Computed values

- CsZn2(BO3)F2 (space group R32): r2SCAN shifted to the HSE06 gap onset of direct absorption at 1 per μm 6.01 eV, computed onset above band gap 0.53 eV, onset of direct absorption at 10 per μm 7.01 eV, direct absorption at 589 nm 0.00 per μm, efficiency of an ideal solar cell 0.5 μm thick by direct absorption 0.0 %
- SrAl2Ge2 (space group I4/mmm): r²SCAN quadrupole coupling size (Al) 0.966 MHz, highest NQR line (Al) 0.290 MHz, field gradient Vzz (Ge) 2.04 ×10²¹ V/m², field gradient's asymmetry (Ge) 0.00, quadrupole coupling size (Ge) 9.66 MHz, highest NQR line (Ge) 1.61 MHz
- BN (space group P-6m2): r²SCAN (remark: without LO-TO splitting) highest zone-center phonon frequency 1372 cm-1; vs measured: BN (hexagonal, P63/mmc): highest zone-centre phonon 1370 cm⁻¹ (Lorentz oscillator parameters from literature infrared data)
- ZrPdPt2 (space group P4/mmm): r²SCAN mean Bader charge (Zr) 1.92 e, mean Bader charge (Pd) -0.35 e, mean Bader charge (Pt) -0.79 e
- C7H7LiO4 (space group P21/c): r2SCAN+rVV10 elastic constant (C11) 23.6 GPa, elastic constant (C12) 14.4 GPa, elastic constant (C13) 11.0 GPa, elastic constant (C22) 20.8 GPa, elastic constant (C23) 14.0 GPa, elastic constant (C33) 24.9 GPa
- Sc8Te (space group I4/mmm): r²SCAN plasma frequency 1.71 eV, rms Fermi velocity 1.78 ×10⁵ m/s, resistivity times mean free path 32.0 ×10⁻¹⁶ Ω m², lowest plasma frequency 1.68 eV, highest plasma frequency 1.78 eV, resistivity times mean free path along best axis 29.2 ×10⁻¹⁶ Ω m²
- Ta2NbMn (space group P4/mmm): r²SCAN mean Bader charge (Ta) 0.29 e, mean Bader charge (Nb) 0.11 e, mean Bader charge (Mn) -0.70 e
- MgYAu2 (space group Fm-3m): SCAN formation energy -1.00 eV/atom
- RhF4 (space group P21/c): r2SCAN+rVV10 mean on site force constant (Rh) 663 N/m, mean on site force constant (F) 169 N/m
- FeIr3 (space group P63/mmc): PBEsol+DMFT (remark: not the ground state) largest lasting moment of a d shell in the paramagnet 1.341 μB, largest instantaneous moment of a d shell 2.237 μB, mass enhancement of the quasiparticles 1.733
- BaMg2Zn2Ge2 (space group R-3m): PET-OMat-S (machine-learned potential) volume 22.4 Å³/atom
- BaMnSn (space group P4/nmm): HSE volume 31.8 Å³/atom